First-principles data

1. perovskite magnesium metagermanate: r2SCANh computed band gap 4.77 eV [expt.: MgGeO3 (Pbca): optical gap = 5.68 eV (polycrystal, 295 K, diffuse reflectance)]
2. AlGa2Ir [Cmcm, No. 63]: DFT-r2SCAN elastic constant (C11) 124 GPa, elastic constant (C12) 142 GPa, elastic constant (C13) 107 GPa, elastic constant (C22) 256 GPa, elastic constant (C23) 83.6 GPa, elastic constant (C33) 217 GPa
3. La6N5 [C2/m, No. 12]: DFT-r2SCAN states at the Fermi level 0.31 per eV per atom
4. ordered FeGa0.2Al0.8 [P4/mmm, No. 123]: DFT-r2SCAN density 5.93 g/cm³, energy above competing phases 2 meV/atom, cohesive energy 4.28 eV/atom, states at Fermi level 0.21 per eV per atom
5. Ca3Ce2HfN6 [C2/m, No. 12]: DFT-r2SCAN electron density of states mass 10 m_e, effective density of conduction states at 300 K 8.1e+20 per cm³, distance to the next conduction band 0.00 eV, hole mass 1.5 m_e, hole density of states mass 3.4 m_e, effective density of valence states at 300 K 1.6e+20 per cm³
6. Al3AsTe3 [Cm], at 300 K: r2SCAN+rVV10 frequency below which heat is carried (50%) 52 cm-1, frequency below which heat is carried (90%) 96 cm-1
7. LaCuNb2O7Cl [P4/mmm]: DFT-r2SCAN net magnetic moment 0.00 μB per atom
8. NaZnVCl6 [P-31c]: r2SCAN+U computed least direct gap 1.53 eV
9. Al4CoFe3 [P4/mmm, No. 123], (001) facet: DFT-r2SCAN surface energy 2.66 J/m²
10. Cl2HLa [R3m, No. 160], point defect V_La×, simulation box of 28 atoms: N12 (remark: doubtful: differences from other cells or methods may come from unequal k-meshes, smearings or other settings) largest spin moment on one atom 0.269 μB
11. Cu2TiZr3 [P4mm, No. 99]: DFT-r2SCAN electrons outside the atoms per formula unit 0.21
12. CsCmO2 [P6_3/mmc, No. 194]: DFT-r2SCAN energy above hull 0.0 meV/atom, cohesive energy 5.21 eV/atom, density 8.65 g/cm³, net moment 0.00 μB per formula unit, formation energy with spin-orbit coupling -2.664 eV/atom
13. BiSbTe3 [P2/m, No. 10], point defect Cr_Bi, under the most favorable growth conditions for the defect: r2SCAN+rVV10 with HSE06 band edges formation energy with Fermi level at valence band top (charge 0) 0.42 eV, formation energy with Fermi level at valence band top (charge -1) 0.94 eV
14. GeLiMgPt [F-43m, No. 216]: DFT-PBEsol formation energy -0.63 eV per atom
15. Co2NiZn8 [Immm]: DFT-r2SCAN quadrupole coupling size (Ni) 8.43 MHz, highest NQR line (Ni) 4.23 MHz
16. Ag6BaF12 [R-3m, No. 166]: PBEsol+U (remark: has imaginary modes; without LO-TO splitting) highest zone-center phonon frequency 435 cm⁻¹